First-principles data

According to HSE06, CaBi2Ta2O9 (Cmc21) has a calculated energy band gap of 4.28 eV. At the r2SCAN level, Ge4Si4B9As8N9 (P3m1) shows a calculated energy band gap of 1.68 eV. According to HSE06, MnGe6Se8 (R-3) has a calculated energy band gap of 0.10 eV. At the HISS level, the (101) surface of Cd2GeSe4 (I-42m) (5.2 Å film) shows a calculated energy band gap of 3.38 eV. According to HSE06, CeHf3O8 (P-1) has a calculated energy band gap of 3.93 eV. Experimentally, ZnAs2 (P21/c) has a band gap of 0.9 eV (298 K). According to vdW-DF3-opt2, monoclinic ZnAs2 has a calculated energy band gap of 0.21 eV. According to RS-DDH, Rb2LiAuH6 (I4/mmm) (+1% uniaxial strain along [100], other dimensions held) has a calculated energy band gap of 4.46 eV. At the HSE06 level, Li2Cu4S3 (C2/m) shows a calculated energy band gap of 0.96 eV. According to HSE06, MnIn2Se2S2 (R3m) has a calculated energy band gap of 0.52 eV. According to PBEsol, AlIn2Se2O2 (C2/m) has a calculated energy band gap of 0.00 eV. At the HISS level, a freestanding sheet of AgCoCl3 (Cmc21) (1 monolayer) (remark: not the ground state) shows a calculated energy band gap of 4.42 eV. At the WC level, K2BaSrI6 (R3) (biaxially strained by -1.5% in the (0001) plane, cell otherwise fixed) shows a calculated energy band gap of 4.11 eV. According to r2SCAN, Sc5RuRh4 (P4/mmm) has a calculated energy band gap of 0.00 eV. At the PBEsol level, the (0001) surface of V4Mo (R-3m) (4.3 Å film) shows a calculated energy band gap of 0.00 eV. At the HSE06 level, CsAgCuCl4 (P21/m) shows a calculated energy band gap of 1.33 eV. According to HSE06, K3SrF7 (Cm) has a calculated energy band gap of 2.68 eV. According to HSE06, GdCuHg2Cd12S16 (I-42m) has a calculated energy band gap of 1.45 eV. At the HSEsol level, Au2CdGeS4 (Pmn21) shows a calculated energy band gap of 1.94 eV. At the LDA level, LiAgSiSSe2 (P21) shows a calculated energy band gap of 1.64 eV. As measured, FeGe (hexagonal kagome (CoSn type), P6/mmm) has a band gap of 0 eV (metallic, no gap). At the r2SCAN level, FeGe (I4/mmm) shows a calculated energy band gap of 0.00 eV. According to HSE06, Li3BaP2 (C2/m) has a calculated energy band gap of 1.03 eV. At the r2SCAN level, MgTiIn2 (P4/mmm) shows a calculated energy band gap of 0.00 eV. According to r2SCAN+U, Ba2LaUO6 (R-3) has a calculated energy band gap of 2.76 eV. According to HSE06, Cs2U3ReO12 (R-3m) has a calculated energy band gap of 2.35 eV.